First-principles data

With DFT-HSE06, we obtain for NaMoO$_2$(PO$_4$) (P2$_1$/c) a calculated minimum direct band gap of 4.24 eV and a calculated E$_g$^SOC of 4.17 eV.
With DFT-HSE06, we obtain for Ca$_3$TeO$_6$ (calcium orthotellurate) (Ia$\bar{3}$) a calculated minimum direct band gap of 3.54 eV.
With DFT-HSE06, we obtain for Cs$_2$BaThSe$_4$ (P2/m) a calculated minimum direct band gap of 2.61 eV, a calculated E$_g$^SOC of 2.54 eV and a calculated E$_g$^dir (with SOC) of 2.54 eV.
Calculations on Rb2NaZrOF5 (I4mm) with DFT-r2SCAN yield a calculated minimum direct band gap of 5.69 eV.
Calculations on Ca2MoO4 (Pbca) with DFT-HSE06 yield a calculated minimum direct band gap of 1.82 eV.
With DFT-HSE06, we obtain for Cu$_5$(NH$_3$)$_4$(CN)$_6$ (P2$_1$/c) a calculated minimum direct band gap of 3.05 eV.
Calculations on Cs$_3$K$_7$BaSb$_4$ (R3m) with DFT-HSE06 yield a calculated minimum direct band gap of 1.41 eV.
Calculations on BaTa(BF$_4$)F$_6$ (P2/c) with DFT-HSE06 yield a calculated minimum direct band gap of 8.25 eV, a calculated E$_g$^SOC of 8.15 eV and a calculated E$_g$^dir (with SOC) of 8.15 eV.
With GW (G₀W₀@r²SCAN), we obtain for BeZnSn$_2$As$_4$ (I$\bar{4}$) a calculated minimum direct band gap of 1.22 eV, a Z(VBM) of 0.76, a quasiparticle weight at the conduction band minimum of 0.77, a calculated E$_g$^SOC of 1.12 eV and a calculated E$_g$^dir (with SOC) of 1.12 eV.
With DFT-HSE06, we obtain for Cu$_3$VTe$_2$Se$_2$ (Cmm2) a calculated minimum direct band gap of 1.56 eV, a calculated E$_g$^SOC of 1.18 eV and a calculated E$_g$^dir (with SOC) of 1.56 eV.
Calculations on Sr$_4$Mg$_3$F$_{14}$ (P$\bar{6}$2m) with DFT-HSE06 yield a calculated minimum direct band gap of 9.26 eV and a calculated E$_g$^SOC of 9.23 eV.
With DFT-r2SCAN, we obtain for AlAsO$_4$ (aluminium arsenate) (I4$_1$md) a calculated minimum direct band gap of 1.67 eV.
With r²SCAN+U, we obtain for Cu$_2$NiTeO$_6$ (Ibca) a calculated minimum direct band gap of 1.88 eV.
Calculations on RaSr2Te3 (P-3m1) with DFT-HSE06 yield a calculated minimum direct band gap of 3.01 eV, a calculated E$_g$^SOC of 2.11 eV and a calculated E$_g$^dir (with SOC) of 2.71 eV.
Calculations on t-tellurium with r²SCAN-L yield a calculated minimum direct band gap of 0.62 eV. In the lab, Te (P3121) shows a band gap of 0.33 eV.
Calculations on Cs$_3$Ba(AsO$_4$)$_2$ (C2/m) with DFT-HSE06 yield a calculated minimum direct band gap of 2.48 eV.
Calculations on Tl$_4$Au$_6$S$_5$ (P31m) with r²SCAN+rVV10 yield a calculated minimum direct band gap of 1.20 eV and a calculated E$_g$^SOC of 0.84 eV.
With DFT-HSE06, we obtain for C$_{32}$H$_{28}$N$_{10}$O$_4$S$_2$ (P$\bar{1}$) a calculated minimum direct band gap of 2.84 eV and a calculated E$_g$^SOC of 2.84 eV.
Calculations on Ag2Pt2US6 (C2/m) with DFT-HSE06 yield a calculated minimum direct band gap of 0.75 eV, a calculated E$_g$^SOC of 0.42 eV and a calculated E$_g$^dir (with SOC) of 0.69 eV.
With r²SCAN+U, we obtain for Ca$_3$Fe$_4$V$_6$O$_{24}$ (P$\bar{1}$) a calculated minimum direct band gap of 2.75 eV.
Calculations on K2SmYS4 (P2/m) with DFT-HSE06 (remark: 4f levels left out) yield a calculated minimum direct band gap of 3.20 eV.
Calculations on LiSnSe2 (P-1) with DFT-HSE06 yield a calculated minimum direct band gap of 2.03 eV and a calculated E$_g$^SOC of 1.93 eV.
Calculations on Ba$_3$Ti$_3$O$_6$(BO$_3$)$_2$ (P$\bar{6}$2m) with DFT-r2SCAN yield a calculated minimum direct band gap of 3.00 eV.
With DFT-HSE06, we obtain for ordered BaAs$_{0.5}$P$_{0.5}$ (Cm) a calculated minimum direct band gap of 0.42 eV, a calculated E$_g$^SOC of 0.42 eV and a calculated E$_g$^dir (with SOC) of 0.43 eV.
Calculations on SrIn$_2$I$_8$ (C2/m) with DFT-HSE06 yield a calculated minimum direct band gap of 2.58 eV.
Calculations on La2GeTe (R3m) with DFT-HSE06 yield a calculated minimum direct band gap of 0.26 eV, a calculated E$_g$^SOC of 0.22 eV and a calculated E$_g$^dir (with SOC) of 0.25 eV.
With DFT-HSE06, we obtain for KCaI3 (Cmcm) a calculated minimum direct band gap of 4.77 eV, a calculated E$_g$^SOC of 4.31 eV and a calculated E$_g$^dir (with SOC) of 4.45 eV.
With DFT-HSE06, we obtain for CePtH$_5$ (Imm2) a calculated minimum direct band gap of 0.23 eV.
With G₀W₀@PBE, we obtain for Li$_2$MoO$_3$(TeO$_3$) (P2$_1$/c) (on the r2SCAN structure) a calculated minimum direct band gap of 5.19 eV.
With DFT-HSE06, we obtain for Rb$_2$Na$_2$PaSe$_4$ (C2/m) a calculated minimum direct band gap of 2.49 eV.
Calculations on RbPaAs$_2$ (R$\bar{3}$m) with r²SCAN+rVV10 yield a calculated minimum direct band gap of 1.38 eV and a calculated E$_g$^SOC of 1.22 eV.
Calculations on Li$_3$SF (Pm$\bar{3}$m) with DFT-HSE06 yield a calculated minimum direct band gap of 5.74 eV.